When KZn4P3 (space group R-3m) is calculated with r2SCAN shifted to the HSE06 gap, the calculated blueshift of the absorption onset from the bandgap is 1.01 eV, the absorption threshold for vertical transitions at α = 10 μm⁻¹ is 2.38 eV, the direct absorption coefficient at 589 nm is 0.55 per μm and the η$_{max}$ of an ideal 0.5 μm thick solar cell (direct transitions only) is 13.3 %.
When a-Si$_{0.56}$Al$_{0.26}$Zr$_{0.18}$O$_{0.784}$N$_{0.724}$ is calculated with DFT (r2SCAN) (remark: a learned potential made the glass), the static dielectric constant is 10.478.
When zircon gadolinium vanadate is calculated with PBEsol+U, the static dielectric constant is 12.4.
When Sr$_{2}$PdZn$_{3}$ (space group Pmm2) is calculated with DFT (r2SCAN), the average Bader charge of Sr is 1.36 e, the average Bader charge of Pd is -1.19 e and the average Bader charge of Zn is -0.51 e.
When Mg$_{2}$Zr$_{2}$NiPdIn$_{2}$ (space group P$\bar{4}$m2) is calculated with DFT (PBEsol), the E$_{f}$ is -0.32 eV/atom.
When L12 Pt3Zn (space group Pm-3m) is calculated with DFT (r2SCAN), the R(450 nm) is 62 %, the R(550 nm) is 70 %, the R(633 nm) is 62 % and the R(650 nm) is 63 %.
We ran DFT (r2SCAN) on Chevrel-type CdMo$_{6}$S$_{8}$ (remark: metallic, and in good metals electrons carry most of the heat) and found that its Pugh ratio (K/G) is 3.30, its longitudinal speed of sound is 4.17 km/s, its shear wave velocity is 1.94 km/s, its average speed of sound is 2.18 km/s, its Debye temperature T$_{D}$ is 245 K and its κ$_{ph}$,min is 0.64 W/m·K.
We ran vdW-DF2 on Zr$_{6}$CO$_{2}$ (space group P$\bar{3}$1m) and found that its E$_{f}$ is -1.49 eV/atom.
When the $\mathrm{O_{F}}$ defect in MgAu$_{2}$F$_{8}$ (space group P2$_{1}$/c) (site 4e, (x, y, z) = (0.07, 0.1, 0.19), μ limit with the lowest defect E$_{form}$) is calculated with r2SCAN with HSE06 band edges, the defect formation energy at mid-gap is 2.15 eV.
We ran DFT (r2SCAN) on BaPt$_{2}$Zn$_{4}$ (space group P4$_{2}$/mnm) and found that its size of the Zn NMR quadrupolar coupling C$_{Q}$ is 20.0 MHz and its highest nuclear quadrupole resonance frequency of zinc is 5.88 MHz.
We ran r2SCAN+rVV10 on Sn$_{5}$AsSe$_{4}$ (space group I4/m) and found that its average interband dielectric loss factor ε″ over the 800–2500 nm band is 15.
We ran DFT (r2SCAN) on CuP$_{2}$S$_{6}$ (space group C2/c) and found that its modulus of rigidity (G) is 13.9 GPa, its Young's modulus is 36.0 GPa, its Poisson's ratio (μ) is 0.30, its density ρ is 2.75 g/cm³ and its bulk modulus of elasticity is 29.9 GPa.
When Pd$_{5}$Au$_{2}$Sn (space group I4/mmm) is calculated with DFT (r2SCAN), the volume per atom is 16.1 Å3/atom.
When the $\mathrm{V_{B}}$ defect in Pb$_{2}$(BO$_{3}$)Br (space group P321) is calculated with r2SCAN with HSE06 band edges (remark: further charges may be stable), the unpaired-spin count for q = +2 is 1, the unpaired-spin count for q = +1 is 0.00, the unpaired-spin count for q = -1 is 0.00, the unpaired-spin count for q = -2 is 1 and the unpaired-spin count for q = -3 is 0.00.
We ran r2SCAN+rVV10 shifted to the HSE06 gap on KTlTeSe$_{4}$ (space group Cm) and found that its index of refraction for 589 nm light polarized perpendicular to the bc-plane is 3.16, its index of refraction for b-polarized light (589 nm) is 3.83 and its n (E ∥ c, λ = 589 nm) is 4.49.
We ran DFT (r2SCAN) on Ta$_{3}$Nb$_{7}$ (space group C2/m) (remark: metallic, and in good metals electrons carry most of the heat) and found that its Pugh ratio (K/G) is 4.47, its longitudinal speed of sound is 4.66 km/s, its shear wave velocity is 1.93 km/s, its average speed of sound is 2.19 km/s, its Debye temperature T$_{D}$ is 248 K and its κ$_{ph}$,min is 0.69 W/m·K. In the lab, Nb0.7Ta0.3 (alloy, Im-3m) shows a Debye temperature of 263 K (calorimetric, low-temperature specific heat).
We ran EV93 on RbMg$_{4}$Sb$_{3}$ (space group P4/mmm) (at p = 2 GPa) and found that its calculated bandgap is 0.88 eV.
When La$_{6}$SbTe$_{5}$ (space group C2/m) is calculated with r2SCAN+rVV10, the DOS at E$_{F}$ is 0.61 per eV per atom.
We ran DFT (r2SCAN) on La4Ni3Zn (space group Pmm2) (remark: metallic, and in good metals electrons carry most of the heat) and found that its Pugh ratio (K/G) is 6.10, its longitudinal speed of sound is 2.99 km/s, its shear wave velocity is 1.09 km/s, its average speed of sound is 1.24 km/s, its Debye temperature T$_{D}$ is 128 K and its κ$_{ph}$,min is 0.35 W/m·K.
We ran DFT (r2SCAN) on Sc$_{2}$HfS$_{4}$ (space group Cmmm) and found that its elastic stiffness C44 is 46.0 GPa, its elastic stiffness C55 is 70.0 GPa and its elastic stiffness C66 is 41.5 GPa.
We ran DFT (r2SCAN) on La$_{4}$Ru$_{3}$C$_{5}$ (space group C2/m) and found that its plasma frequency is 1.71 eV, its square root of the mean-square Fermi velocity is 2.31 ×10⁵ m/s, its λ × ρ$_{0}$ is 42.9 ×10⁻¹⁶ Ω m², its ω$_{p}$,min is 0.96 eV, its ω$_{p}$,max is 2.15 eV and its figure of merit ρλ along the optimal transport axis is 29.0 ×10⁻¹⁶ Ω m².
When Ti$_{3}$Fe$_{3}$Ge$_{2}$Si (space group P$\bar{6}$2m) is calculated with DFT (r2SCAN), the electric field gradient V$_{zz}$ at Ge is 2.67 ×10²¹ V/m², the EFG asymmetry parameter η at the Ge site is 0.14, the size of the Ge NMR quadrupolar coupling C$_{Q}$ is 12.7 MHz, the highest nuclear quadrupole resonance frequency of germanium is 2.11 MHz, the electric field gradient V$_{zz}$ at Si is -0.35 ×10²¹ V/m² and the EFG asymmetry parameter η at the Si site is 0.24.
When Sr2Pd3CuAs4 (space group P-4m2) is calculated with DFT (r2SCAN), the R(450 nm) is 22 %, the R(550 nm) is 49 %, the R(633 nm) is 60 % and the R(650 nm) is 62 %.
When TbPt2Ge2 (space group P4/nmm) is calculated with DFT (r2SCAN), the bare intraband plasma frequency ħω_p is 4.89 eV, the lowest of the three principal unscreened plasma energies is 3.49 eV, the −Re(ε)/Im(ε) at a wavelength of 633 nm is 0.30, the solar-weighted absorptance of an optically thick sample is 42 %, the visible light transmission (VLT) through a 10 nm film is 40 % and the average interband dielectric loss factor ε″ over the 800–2500 nm band is 29.
We ran DFT (r2SCAN) on SrAgZn$_{2}$ (space group R3m) and found that its elastic stiffness C11 is 98.1 GPa, its elastic stiffness C12 is 38.3 GPa, its elastic stiffness C13 is 19.8 GPa, its elastic stiffness C33 is 69.1 GPa, its elastic stiffness C44 is 9.9 GPa and its elastic stiffness C14 is 3.6 GPa.
When HfPd$_{5}$Al$_{4}$ (space group P4/mmm) is calculated with DFT (r2SCAN), the d ln M/d ln V is 3.02 and the bulk modulus of elasticity is 166 GPa.
When Na7EuBe8SiO4(AsO4)7 (space group C2) is calculated with PBE0 (remark: the magnetic order is undecided), the magnetization M is 0.12 Bohr magnetons per atom.
We ran DD-RSH-CAM on the $\mathrm{Si_{Ga}}$ defect in tetragonal double perovskite Sr$_{2}$GaSbO$_{6}$ and found that its (0/+) charge transition level above the VBM is 4.61 eV and its donor ionization energy (0/+) is 0.01 eV.
When B$_{6}$P$_{2}$AsSb$_{3}$ (space group P3m1) (-2.4% equibiaxial strain in (10$\bar{1}$0), other strain components zero) is calculated with PET-MAD-S 1.6 (machine-learned potential) (remark: without LO-TO splitting), the highest-frequency Γ mode without LO–TO splitting is 824 1/cm.
We ran DFT (r2SCAN) on Ba$_{2}$Pd$_{6}$ZnGe (space group C2/m) and found that its 4s orbital population per Ge atom (occupied states) is 1.5, its occupied Ge 4s band center relative to the Fermi level is -9.07 eV, its 4p orbital population per Ge atom (occupied states) is 2.9 and its occupied Ge 4p band center relative to the Fermi level is -3.23 eV.
We ran DFT (PBEsol) on the (1 0 0) surface of MgZn$_{5}$O$_{6}$ (space group C2/m) (6.4 Å thick film) and found that its E$_{vac}$ − E$_{VBM}$ is 5.11 eV.
When Rb$_{4}$Sr$_{4}$AsPBi$_{2}$ (space group I4mm) is calculated with HSEsol, the calculated min. direct gap is 1.338 eV.